Calculated properties

r2SCAN meta-GGA run on Rb2Pd3S4 (Fmmm) finished: energy above hull = 0.0 meV/atom, cohesive energy = 3.71 eV/atom, density = 4.56 g/cm³
vdW-DF3-opt2 run on Ti4Rh4As3P (P-43m, no. 215) finished: hole mass (harmonic mean over directions) = 0.590 m_e, energy of mixing from TiRhAs and TiRhP in the F-43m structure = 3.435 meV/atom
r2SCAN meta-GGA run on Ga4GeSi2As6Se3 (C2, no. 5) finished: formation energy = -0.32 eV/atom
r2SCAN meta-GGA run on Sc4CO2N (I4/mmm) finished: reflectance (450 nm) = 26 %, reflectance (550 nm) = 24 %, reflectance (633 nm) = 22 %, reflectance (650 nm) = 21 %
r2SCAN meta-GGA run on Sr2PdF6 (Cmce, no. 64) finished: bulk over shear modulus = 2.62, longitudinal sound speed = 4.82 km/s, transverse sound speed = 2.43 km/s, mean sound speed = 2.72 km/s, Debye temperature = 325 K, minimum lattice thermal conductivity = 0.86 W/(m K)
DFT-LDA run on ScOBr, V(Br)⁰ in a sheet, 24-atom supercell (remark: doubtful) finished: ionization energy = 4.35 eV
DFT (PBEsol) run on Mn14VCo (P4/mmm, no. 123) finished: volume = 10.5 Å³/atom
r2SCAN+rVV10 run on Zn3Bi (P-3, no. 147) finished: formation energy = 0.02 eV/atom
r2SCAN+U run on BaCrF5 (P212121) finished: net magnetic moment = 0.00 μB/atom
r2SCAN meta-GGA run on BaPt2O4 (I41/a, no. 88) finished: wavelength (dip in reflectance) = 630 nm, reflectance (dip in reflectance) = 3 %
PET-OMat-S (machine-learned potential) run on CuYS2 (P-4m2) finished: volume = 23.3 Å³/atom; vs experiment: CuYS2 (Pnma): volume 21.06 Å³/atom (diffraction)
r2SCAN+rVV10 run on EuI2 (P21/c, no. 14), T = 300 K finished: frequency below which heat is carried (50%) = 22 cm-1, frequency below which heat is carried (90%) = 77 cm-1